{"formula": "LuCo2Sn", "sg": "Fm-3m", "xc": "r2SCAN", "atomic volume [Å^3/atom]": 16.1}
{"formula": "Cs3As2Cl9", "sg": "P-3m1", "case": "free holes", "xc": "r2SCAN + spin-orbit coupling", "maximum power factor divided by relaxation time at 300 K [×10¹⁰ W/(m K² s)]": 5.1, "maximum power factor divided by relaxation time at 600 K [×10¹⁰ W/(m K² s)]": 11, "maximum power factor divided by relaxation time at 900 K [×10¹⁰ W/(m K² s)]": 15}
{"formula": "V2Pd6Zn", "sg": "Fmmm", "xc": "r2SCAN", "avg. Bader vol. (V) [Å3]": 9.8, "avg. Bader vol. (Pd) [Å3]": 16.8, "avg. Bader vol. (Zn) [Å3]": 11.2}
{"formula": "PdCuAu3", "sg": "Cm", "xc": "r2SCAN", "E_f [eV atom⁻¹]": -0.08}
{"formula": "MgZn2S3", "sg": "Fdd2", "xc": "r2SCAN", "atomic volume [Å^3/atom]": 20.6}
{"formula": "MgMoN2", "sg": "P6_3/mmc", "case": "+4.5% (10-10) biaxial strain", "xc": "vdW-DF3-opt1", "remark": "without LO-TO splitting", "highest optical phonon frequency at Γ [cm^-1]": 718}
{"formula": "Ca2Zn4In3Al", "sg": "P-4m2", "xc": "r2SCAN", "volume-specific absorption cross-section σ_abs/V of a small sphere in H₂O (400–700 nm) [μm²/μm³]": 13, "volume-specific absorption cross-section σ_abs/V of a small sphere in H₂O (700–1350 nm) [μm²/μm³]": 6.8}
{"formula": "beta-Ca3Al2N4", "xc": "r2SCAN", "atomic volume [Å^3/atom]": 13.2, "expt.": "volume 13.42 Å³/atom (293 K, diffraction)"}
{"formula": "antiperovskite SrPt3P", "xc": "r2SCAN", "electrical resistivity at 300 K [μΩ·cm]": 180.0}
{"formula": "La2Rh3", "sg": "Cmce", "xc": "r2SCAN", "interband ε_2 at 0.5 eV": 48, "interband ε_2 at 0.75 eV": 47, "interband ε_2 at 1 eV": 40, "interband ε_2 at 1.25 eV": 29, "interband ε_2 at 1.5 eV": 31, "interband ε_2 at 2 eV": 26}
{"formula": "BaZnTe2O7", "sg": "Ama2", "case": "P = 5 GPa", "xc": "r2SCAN", "remark": "without LO-TO splitting", "highest optical phonon frequency at Γ [cm^-1]": 810}
{"formula": "tetragonal SiS2", "sg": "I-42d", "case": "-1.6% (001) biaxial strain", "xc": "r2SCAN", "softest optical mode frequency at q = 0 (negative if unstable) [cm^-1]": 127.8, "average κ_L at 300 K [W/m·K]": 15.06, "in-plane (⊥ c) lattice thermal conductivity at 300 K [W/m·K]": 13.23, "κ_ph ∥ c at 300 K [W/m·K]": 18.74, "mean phonon thermal conductivity κ_ph at 300 K, excluding phonon-isotope scattering [W/m·K]": 15.35}
{"formula": "Pd2Ga3", "sg": "P-3m1", "xc": "r2SCAN", "electron–phonon coupling constant λ": 0.44, "share of the total EPC constant due to the three lowest-frequency phonon branches [%]": 45, "SC transition temperature (Tc) [K]": 0.43, "superconducting critical temperature T_c (anisotropic calculation) [K]": 0.39, "T_c^McMillan [K]": 0.49, "T_c^AD [K]": 0.50}
{"formula": "Ti3Nb2C4", "sg": "C2/m", "xc": "r2SCAN", "remark": "metallic, and in good metals electrons carry most of the heat", "K/μ": 1.50, "longitudinal speed of sound [km s⁻¹]": 8.40, "transverse acoustic velocity [km s⁻¹]": 4.98, "average speed of sound [km s⁻¹]": 5.52, "T_Debye [K]": 725, "minimum lattice thermal conductivity [W/m·K]": 2.0}
{"formula": "HfTaC", "sg": "F-43m", "xc": "r2SCAN", "atomic volume [Å^3/atom]": 14.9}
{"formula": "ordered Mg0.25Cd0.75Te", "sg": "P-43m", "xc": "r2SCAN+rVV10 and r2SCAN", "remark": "signs depend on the cell's orientation", "piezoelectric coefficient e14 [C/m²]": 0.11}